Calculated properties

Crystal, Space group, Case, Method, Remark, Computed band gap [eV], observed
cubic Pb₂InNbO₆, Fm3̄m, -, MS0, -, 2.77, -
trigonal ordered In₀.₅Ga₀.₅Te, P3̄m1, "two-dimensional (2D) nanosheet, thickness of 2 layers", HSE06+D3, -, 1.61, -
La2Lu2S4TeSe, C2, -, HISS, -, 3.02, -
trigonal Rb₂KRhCl₆(112̄0) surface, P3̄m1, d_slab = 10.5 Å, sX-LDA, -, 3.32, -
triclinic FeGe₃, P1̄, -, hybrid DFT (HSE06), -, 0.00, -
rhombohedral SnTe, R3̄m, "(0001) biaxial strain, ε = -0.75%", optPBE-vdW, -, 0.00, "unstrained SnTe (rock-salt, Fm-3m): band gap = 0.3 eV (0 K, direct)"
rock-salt BaTe, Fm-3m, -, rVV10, -, 1.50, -
YHf4Co5, P4/mmm, -, HSE12s, -, 0.00, -
Cu2HgSnSe2STe, Cm, -, hybrid DFT (HSE06), doubtful, 0.47, -
monoclinic VPO₅, P2₁/m, -, DFT (r2SCAN), -, 1.80, -
monoclinic In₂WO₃, P2₁/c, -, hybrid DFT (HSE06), -, 0.00, -
SrRuO3, P63mc, at 15 GPa, HSEsol, -, 0.00, "SrRuO3 (Pnma) at ambient pressure: band gap = 0 eV (a metal, no gap)"
tetragonal CaPt₄Ge₂(001) surface, P4₂/mnm, d_slab = 5.9 Å, hybrid DFT (HSE06), -, 0.00, -
marcasite-type RuP₂, -, based on the r2SCAN crystal structure, evGW0, -, 0.98, optical gap = 0.8 eV (298 K)
tetragonal Y₄GeSe₃, I4/mmm, -, hybrid DFT (HSE06), -, 0.00, -
tetragonal RbAlTe₂, I4/mcm, -, evGW@r2SCAN, -, 3.44, -
orthorhombic SiCO₄, C222₁, -, hybrid DFT (HSE06), -, 8.48, -
Hg2ZnSeTe2, P3m1, at 6 GPa, PBEsol+D3(BJ), -, 0.00, -
monoclinic CaV₂O₆, C2/m, -, DFT (PBEsol), -, 2.80, -
rhombohedral NaFe₄In₂SbO₁₂, R3, -, r2SCAN+U, -, 2.43, -
tetragonal MnInSi, I4/mmm, -, hybrid DFT (HSE06), -, 0.00, -
gamma-LiFeO₂, -, -, hybrid DFT (HSE06), -, 3.42, -
orthorhombic Hf₅ZrMnZn₅, Imm2, -, hybrid DFT (HSE06), -, 0.00, -
orthorhombic NbMoPtAl₅, Pmm2, -, DFT (r2SCAN), -, 0.00, -
trigonal Gd₂AsBr₂, P3̄m1, -, hybrid DFT (HSE06), -, 0.00, -
rhombohedral SnSe, R3m, -, r2SCAN+rVV10, without spin-orbit coupling, 0.17, SnSe (Pnma): band gap = 0.9 eV (indirect)
tetragonal Mg₂CdZnTe₄, P4̄m2, "(110) biaxial strain, ε = +2%", N12-SX, -, 2.30, -
trigonal CaCd₂P₂, P3̄m1, "(0001) biaxial strain, ε = -1%", DFT-LDA, -, 0.87, "unstrained CaCd2P2 (P-3m1): band gap = 1.58 eV (powder, photoluminescence)"
CaSi10C10, P3m1, no spin, hybrid DFT (HSE06), -, 1.34, -
Ti2PtAl3, R-3m, -, WC, -, 0.00, -
mascagnite ((NH₄)₂SO₄), -, -, r2SCAN+rVV10, -, 5.82, -
cubic ordered TlBr₀.₅Cl₀.₅, Fm3̄m, -, hybrid DFT (HSE06), -, 2.52, -